Computed values

Calculations on La2MoO2 [I4/mmm, tetragonal] with DFT (r2SCAN) yield a volume of 22 Å³ per atom.

With rev-vdW-DF2, we obtain for TiBr2I2 [Cmmm] a volume of 32 Å³ per atom.

Calculations on Ni6InSb [P4/mmm, tetragonal] with PET-OMat-S (machine-learned potential) yield a volume of 13 Å³ per atom.

Calculations on MgGa5O8 [F-43m, cubic] with DFT (r2SCAN) yield a volume of 11 Å³ per atom.

With PET-MAD-S 1.6 (machine-learned potential), we obtain for AlNb2W3 [P2/m, monoclinic] a volume of 16 Å³ per atom.

With DFT (PBEsol), we obtain for GeSi7 [Cm, monoclinic] a volume of 20 Å³ per atom.

With DFT (r2SCAN), we obtain for Sr2CdIrO6 [P21/c] a volume of 14 Å³ per atom.

With DFT (r2SCAN), we obtain for CaZn17Al [R3m, rhombohedral] a volume of 16 Å³ per atom.

Calculations on NaLuPoTe [R-3m, rhombohedral] (2 + 2 superlattice) with r²SCAN+D3(BJ)-ATM+SOC yield a volume of 31 Å³ per atom.

With BEEF-vdW, we obtain for W8NbMo [P-1] a volume of 16 Å³ per atom.

With r²SCAN+D3(BJ), we obtain for NbWS4 [P2/m] a volume of 19 Å³ per atom.

As measured, SbSeI (Pnma) has a volume of 31.15 Å³/atom (diffraction). With HSE06+D3, we obtain for SbSeI [Pnma] a volume of 29 Å³ per atom.

With DFT (r2SCAN), we obtain for Ag2In5 [I4/mmm, tetragonal] a volume of 23 Å³ per atom.

With HSE12s, we obtain for CoPd2PtTe6 [R-3, rhombohedral] (at 2 GPa) a volume of 22 Å³ per atom.

Calculations on Mg3Cd3SeTe5 [P3m1, trigonal] with DFT (PBEsol) yield a volume of 33 Å³ per atom.

Calculations on CdGaSn2 [P4/mmm, tetragonal] with optPBE-vdW yield a volume of 25 Å³ per atom.